First-principles data

[r2SCAN] Ni₂TaP₂ in P3̄m1, No. 164: mean atomic volume = 13.4 Å³ per atom
[r2SCAN] rhodium monotelluride in P2₁/c, No. 14: mean atomic volume = 20.4 Å³ per atom [measured: RhTe (P63/mmc): volume 19.51 Å³/atom (diffraction)]
[r2SCAN] Hf5Co2Ir in I4/mcm: mean atomic volume = 17.9 Å³ per atom
[r²SCAN+rVV10] In₂HgTe₄ in P4̄2c, No. 112: mean atomic volume = 35.2 Å³ per atom [measured: In2HgTe4 (I-4): volume 33.81 Å³/atom (diffraction)]
[r²SCAN+rVV10] rubidium auride in Fm3̄m, No. 225: mean atomic volume = 40.1 Å³ per atom [measured: RbAu (Pm-3m): volume 34.41 Å³/atom (293 K, diffraction)]
[HSE06] Na2Al2Po3Te in Fmm2: mean atomic volume = 30.9 Å³ per atom
[r²SCAN+D3(BJ)] C₄S₆ in P2₁/c, No. 14, under 1.5 GPa: mean atomic volume = 17.1 Å³ per atom
[r²SCAN+rVV10] Al₄Te₂Se₃ in C2/m, No. 12: mean atomic volume = 22.5 Å³ per atom
[r²SCAN+U] Li8Fe4O11 in P1: mean atomic volume = 9.2 Å³ per atom
[r2SCAN] Sr2AgAl7 in P4mm: mean atomic volume = 21.9 Å³ per atom
[r2SCAN] Al₂Pt₉Rh in P4/mmm, No. 123: mean atomic volume = 14.8 Å³ per atom
[r²SCAN+rVV10] LiMoS2 in P-1: mean atomic volume = 15.2 Å³ per atom [measured: volume 15.02 Å³/atom (diffraction)]
[PET-MAD-S 1.6 (machine-learned potential)] MgSO4 in Cmcm: mean atomic volume = 11.5 Å³ per atom [measured: volume 11.03 Å³/atom (300 K, diffraction)]
[HSE06] Sr2CuAuIn4 in Amm2: mean atomic volume = 25.4 Å³ per atom
[HSE06] Au₅V in P2/m, No. 10, -0.75% biaxial strain parallel to (001): mean atomic volume = 17.4 Å³ per atom
[r2SCAN] ScNbFe4 in F-43m: mean atomic volume = 14.1 Å³ per atom
[MS-PBEl] ZrHfCa₂Sb₂P₂ in P2/m, No. 10: mean atomic volume = 25.0 Å³ per atom
[r2SCAN] Pt₂PdB in Cmcm, No. 63: mean atomic volume = 13.4 Å³ per atom
[HSE06] Sn2GeSeTe2 in P3m1, -3% biaxial strain in the (0001) plane: mean atomic volume = 28.6 Å³ per atom
[HSE06] SnAu₄Sb in P4/mmm, No. 123: mean atomic volume = 20.2 Å³ per atom
[SevenNet-l3i5 (machine-learned potential)] CoSc₂CGe in C2/m, No. 12 (remark: doubtful: it relaxed to a cell whose proportions differ from the given one's by over 8%): mean atomic volume = 14.3 Å³ per atom
[r2SCAN] NbTiC in P3m1, No. 156: mean atomic volume = 13.6 Å³ per atom
[r2SCAN] Y11Pt4Ga9 in Cmmm: mean atomic volume = 22.1 Å³ per atom
[PBEsol] Y₄Sb₃Se in Cmmm, No. 65: mean atomic volume = 27.3 Å³ per atom